Computed values

1. hexagonal RbZnP in No. 187: r2SCAN+rVV10 calculated band-gap energy 1.06 eV
2. K6S2Se in I4/mmm: LDA (VWN) (remark: doubtful) hole effective mass mh* harmonically averaged over directions 2.994 mₑ
3. orthorhombic MoPd2 in No. 63: optB88-vdW mean atomic volume 15.1 A^3/atom
4. rhombohedral Y2LuAlS6 in No. 146: optB88-vdW me* 1.05 mₑ
5. orthorhombic iodyl fluoride in No. 19, n-type carriers: r2SCAN + SOC thermopower at 900 K for a doping level of 1e+18 cm⁻³ -662 μV/K, thermopower at 900 K for a doping level of 1e+19 cm⁻³ -464 μV/K, thermopower at 900 K for a doping level of 1e+20 cm⁻³ -268 μV/K, thermopower at 900 K for a doping level of 1e+21 cm⁻³ -105 μV/K
6. monoclinic ordered Sr0.5Ca0.5AuSb in No. 8: SOGGA11 density of states within about 0.4 eV of the Fermi energy 0.270 states/eV per atom
7. amorphous hafnium niobium oxide (Nb/(Hf+Nb) = 0.3): r2SCAN+rVV10 (remark: a learned potential made the glass; this method failed its lab check; its conductivities tend to be low) diffuson thermal conductivity (Allen-Feldman) at 300 K 0.801 W/(m·K), thermal diffusivity D at T = 300 K 0.325 mm²/s
8. NdHg(110) on top of lanthanum oxychloride (001): r2SCAN+rVV10 shortest film–substrate distance 2.84 Å, interface dipole potential 0.287 eV
9. trigonal WMo5N3 in No. 156: HSE06 mean atomic volume 11.7 A^3/atom
10. orthorhombic PdPt2Cu2 in No. 65: r²SCAN average Bader charge of Pd -0.25 e, average Bader charge of Pt -0.20 e, average Bader charge of Cu 0.33 e
11. orthorhombic Mg2GaGe in No. 38: HSE06 density of states within about 0.2 eV of the Fermi energy 0.145 states/eV per atom
12. hexagonal LaHPo in No. 187: r²SCAN energy offset between the first and second valence bands 0.00 eV
13. monoclinic nickel metavanadate in No. 15: r2SCAN+U Curie point Tc 6.8 K, T_MFA 10 K, Weiss temperature 10 K, energy width of the spin-wave spectrum 5.2 meV, stiffness constant D in the magnon dispersion E = Dq² 9.3 meV Å², exchange stiffness coefficient 0.06 pJ/m; vs experiment: NiV2O6 (P-1): Curie-Weiss temperature = 6.8 K (for Ni, from a Curie–Weiss fit, on a polycrystal)
14. orthorhombic Ba2SmInSe5 in No. 36: r2SCAN+rVV10 and r2SCAN average LO phonon energy 21 meV
15. rhombohedral Y4Ti3GeO14 in No. 166, N on the O site, Wyckoff site 18h, x = 0.14, y = 0.86, z = 0.69: r2SCAN with HSE06 band edges unpaired-electron count n_unp at a net charge of +3 0.00, unpaired-electron count n_unp at a net charge of +2 1, unpaired-electron count n_unp at a net charge of +1 0.00, unpaired-electron count n_unp at a net charge of -1 0.00
16. tetragonal ScU3Cu8Si8 in No. 107, ε_biax = +3% in the (001) plane: MACE-MPA-0 (machine-learned potential) strain energy Es 10.40 meV/atom, avg. in-plane stress (+ = tension) 3.505 GPa
17. TaMoCo6 in P-6m2: HSE06 calculated band-gap energy 0.00 eV
18. tetragonal Co3Ni2 in No. 123: r²SCAN (remark: doubtful: it includes the strain energy of another functional's geometry) E_f -0.01 eV atom⁻¹
19. tetragonal ordered SrRhGe0.5Si0.5 in No. 99: HSE06 calculated band-gap energy 0.00 eV
20. SrCaO2 in P4/mmm: PBEsol mean atomic volume 15.4 A^3/atom
21. monoclinic VPtS4 in No. 12, isolated sheet, 1L nanosheet: rVV10 work function 6.03 eV
22. cobalt monosilicide (110) on top of lithium tantalate (11-20): r2SCAN+rVV10 (remark: this method failed a lab check: work of separation) work of separation 1.08 J/m^2
23. La2MgAu4Ge3 in P-4m2: r²SCAN plasma energy ħω_p 4.02 eV, Fermi velocity vF (rms) 6.32 ×10⁵ m/s, product of resistivity and mean free path 20.5 ×10⁻¹⁶ Ω m², lowest Drude plasma frequency 3.71 eV, largest principal value of ωp 4.17 eV, ρ0λ along the best axis 18.2 ×10⁻¹⁶ Ω m²
24. rhombohedral LaPdAg2In4 in No. 166: r²SCAN bulk modulus B 73 GPa
25. monoclinic Cs3NpF6 in No. 12: r2SCAN shifted to the HSE06 gap calculated absorption edge offset above Eg 1.96 eV, E_onset (direct absorption, α = 10/μm) 9.00 eV, direct contribution to the absorption coefficient at 589 nm 0.00 per μm, ideal solar cell efficiency for a 0.5 μm thick absorber with direct absorption only 1.8 %
26. orthorhombic strontium orthogermanate in No. 70, Cl on the O site, in the growth limit that most favours this defect: r2SCAN with HSE06 band edges formation energy at the VBM for charge state +1 -0.93 eV, formation energy at the VBM for charge state 0 3.25 eV, formation energy at the VBM for charge state -1 7.14 eV
27. rhombohedral HgHfSe2 in No. 160: r2SCAN + SOC spin splitting ΔEVB 0.00 meV, SOC-induced conduction-band spin splitting 0.00 meV
28. cubic xenon in No. 225: HSE06+BSE binding energy E_bind of the lowest momentum-direct exciton 1.585 eV, optical gap (lowest bright exciton) 5.798 eV, BSE refractive index at 589 nm 1.600; vs experiment: Xe (solid, Fm-3m): exciton binding energy = 1.02 eV (depends on the exciton model applied), refractive index = 1.49 (40 K)
29. P6/mmm FeSn(0001) on P63mc GaN(10-10): r2SCAN+rVV10 with HSE06 band edges (remark: this method failed a lab check: a barrier's change between two metals on one substrate) Schottky barrier to the conduction band 1.28 eV, Schottky barrier to the valence band 1.91 eV
30. LiScTl2 in P4/mmm: r²SCAN L* (CIELAB colour) 83, colour parameter a* 0.00, color parameter b* 4, CIE 1976 a,b chroma 4
31. amorphous Ge–Se–S (10 at.% Ge, 57 at.% Se and 33 at.% S): r2SCAN+rVV10 (remark: a learned potential made the glass; its conductivities tend to be high) amorphous limit of thermal conductivity (Cahill–Pohl) at 300 K 0.26 W/(m·K), high-temperature amorphous limit of thermal conductivity (Cahill–Pohl) 0.26 W/(m·K), longitudinal sound velocity vl 2.16 km s⁻¹, shear-wave velocity VS 1.16 km s⁻¹
32. CuAu-ordered In0.5Al0.5As, neutral As vacancy, at the As-rich extreme: r2SCAN+rVV10 formation energy before geometry optimization 4.23 eV, change in total magnetic moment 1 Bohr magnetons